DFT results

[r2SCAN+rVV10 with HSE06 band edges] K2ThSeS2 (space group C2/m), Th on K's site, site 2d at 0 0.5 0.5: transition level ε(3+/2+) measured from the VBM = 2.43 eV, transition level ε(3+/2+) measured down from the CBM = 1.23 eV, transition level ε(2+/+) measured from the VBM = 2.80 eV, transition level ε(2+/+) measured down from the CBM = 0.87 eV, transition level ε(+/0) measured from the VBM = 3.08 eV, transition level ε(+/0) measured down from the CBM = 0.59 eV
[PBEsol] Mg2GdAg (space group I4/mmm): D(E) averaged from about 0.4 eV below to about 0.4 eV above E_F = 1.161 states/eV per atom, largest on-site spin moment = 6.922 μ_B
[r2SCAN+U] perovskite CrInO3: B/G = 2.15, speed of sound (longitudinal) = 7.12 km s⁻¹, speed of sound (transverse waves) = 3.82 km s⁻¹, average speed of sound = 4.26 km s⁻¹, characteristic Debye temperature Θ = 579 K, κ_min = 1.7 W m-1 K-1
[PBEsol+DMFT] hexagonal FeGe (space group P6/mmm): largest lasting magnetic moment of any d shell in the paramagnetic regime = 1.044 μ_B, largest equal-time local magnetic moment of any d shell = 1.928 μ_B, quasiparticle mass enhancement = 2.619
[r2SCAN+rVV10] monoclinic C10H10F4N3NbO (space group Cc): bulk elastic modulus = 20 GPa
[r2SCAN+rVV10 with HSE06 band edges] MgBe2N2(0001) with a La2O2S(0001) overlayer: valence band lineup (La2O2S measured from MgBe2N2) = -1.33 eV, conduction band lineup (La2O2S measured from MgBe2N2) = -2.67 eV
[r2SCAN+rVV10] monoclinic HfCs2Cl4F2 (space group C2/m): ΔE_hull = 36 meV/atom, atomization energy per atom = 4.54 eV per atom, mass density = 4.01 g/cc, SOC-corrected formation energy = -2.838 eV per atom
[r2SCAN+rVV10] monoclinic NbCs2Cl2F4 (space group C2/m): valence-band effective DOS at 300 K = 8.6e+20 cm⁻³
[r2SCAN shifted to the HSE06 gap] trigonal Bi2SrRa3O9 (space group P-3m1): calculated absorption threshold measured from the band-gap energy = 0.43 eV, threshold energy for direct absorption of 10 per micrometer = 2.69 eV, α at 589 nm (direct transitions only) = 5.0 per μm, limiting efficiency of a 0.5-micrometre-thick solar cell based on the direct absorption spectrum = 20.2 %
[HSE06] tetragonal Al2GeSe (space group I-42d), V_Al center (remark: further charges may be stable): transition level ε(+/-) measured from the VBM = 0.72 eV, transition level ε(+/-) measured down from the CBM = 1.10 eV, transition level ε(-/2-) measured from the VBM = 1.56 eV, transition level ε(-/2-) measured down from the CBM = 0.25 eV
[PET-MAD-S 1.6+D3(BJ) (machine-learned potential)] rhombohedral bismuth telluride, +0.8% [0001] uniaxial strain: volume per atom = 35.2 Å³ per atom; vs lab value: unstrained Bi2Te3 (R-3m): volume = 33.87 Å³/atom (diffraction)
[r2SCAN+rVV10] (001) triclinic C24H28Nd2O26 surface (space group P-1), O termination above H and HO, from the bulk band edges (remark: 4f levels left out): valence band maximum below the vacuum level = 5.52 eV
[r2SCAN+rVV10] MgGeP2(101)/AgAlSe2(101) interface, fit 4: smallest atom-to-atom distance between the two slabs = 2.30 Å
[r2SCAN+rVV10] GaSBr (space group Pmn21): calculated E_g (direct) = 2.65 eV
[r²SCAN] cubic Ag3Li4NaF12 (space group Im-3): volume per atom = 10.8 Å³ per atom
[r2SCAN+U] tetragonal MoGdRa2O6 (space group I4/mmm): ab-plane effective electron mass = 1.1 m_e, m_e*[001] = 0.53 m_e
[r²SCAN] tetragonal HfBa2O4 (space group I4/mmm): Fröhlich coupling constant α for electrons = 2.41, electron polaron binding energy E_p = 147 meV, effective mass of the electron polaron = 0.89 m_e, hole–LO-phonon Fröhlich coupling α_h = 4.37, E_bind of the hole polaron = 274 meV, hole effective mass including the polaron correction = 5.8 m_e
[r2SCAN+U] Ba2Ni(BO3)2 (space group C2/m), at 600 K: median phonon MFP for thermal transport = 3.7 nm, κ-weighted median phonon speed = 2.4 km s⁻¹, median heat-carrier lifetime = 1.5 ps
[r²SCAN] chalcopyrite SnBeP2: bulk elastic modulus = 79 GPa
[MACE-MPA-0 (machine-learned potential)] Ti2Pb (space group Cmcm): lowest zone-centre optic mode frequency (negative when imaginary) = 55.97 cm⁻¹
[HSE06] SrAg2CuCl6 (space group P1): calculated band gap E_g = 1.84 eV
[SevenNet-0 (machine-learned potential)] tetragonal In3Os (space group P4_2/mnm): bulk elastic modulus = 81 GPa
[LDA] trigonal Al2AsSb (space group P3m1): calculated direct gap E_g,dir = 0.363 eV
[HSE06] YZnGa (space group P63mc), at 12 GPa: lowest zone-centre optic mode frequency (negative when imaginary) = 137.8 cm⁻¹
[r²SCAN] tetragonal WScGe2 (space group I4/mmm): mass density = 9.42 g/cc, energy relative to competing phases = 406 meV/atom, atomization energy per atom = 4.98 eV per atom, Fermi-level density of states = 0.44 per eV per atom
[r²SCAN] trigonal Zn4MgO5 (space group P3m1), for T = 600 K: phonon frequency below which 50% of the heat is carried = 84 cm⁻¹, phonon frequency below which 90% of the heat is carried = 226 cm⁻¹
[r2SCAN+rVV10] P4/nmm TmOI(001) on Fd-3m ZnAl2O4(100): shortest nearest-neighbour distance across the interface = 2.49 Å, interface dipole = -0.447 eV
[r2SCAN+rVV10] cubic Tb4Sb3 (space group I-43d): reflectance at 450 nm = 39 %, reflectance at 550 nm = 35 %, reflectance at 633 nm = 40 %, reflectance at 650 nm = 40 %
[r2SCAN+rVV10] orthorhombic TcPb3O6 (space group Cmc2_1): ΔE_hull = 58 meV/atom, atomization energy per atom = 4.68 eV per atom, mass density = 7.65 g/cc, SOC-corrected formation energy = -1.290 eV per atom
[Boltzmann equation in r2SCAN] ferroelectric lithium tantalate (space group R3c): off-diagonal fraction κ_OD/κ_L at 300 K (BTE, r2SCAN) = 6.26 %, anisotropy factor κ_lat(max)/κ_lat(min) at T = 300 K from the BTE with the r2SCAN meta-GGA = 1.39, lattice thermal conductivity along the least conductive direction at 300 K (BTE, r2SCAN) = 5.95 W m-1 K-1, mean ratio of phonon line width to phonon frequency at 300 K (DFT-BTE, r2SCAN) = 2.59 %, r²SCAN-calculated mean κ_ph at 300 K = 6.73 W m-1 K-1; vs lab value: thermal conductivity = 4.2 W/(m K) (single crystal)
[r2SCAN+U] triclinic AlFeMg2KSi3O12 (space group P1): Neel temperature = 4.0 K, T_MFA = 12 K, paramagnetic Curie temperature θ_p = -14 K, bandwidth of the spin-wave dispersion = 1.7 meV, maximum spin wave speed c_max = 1.2 km s⁻¹, minimum spin-wave velocity = 0.07 km s⁻¹
[r2SCAN+rVV10] tetragonal HgAsP (space group P4_12_12): magnetization M = 0.00 μ_B/atom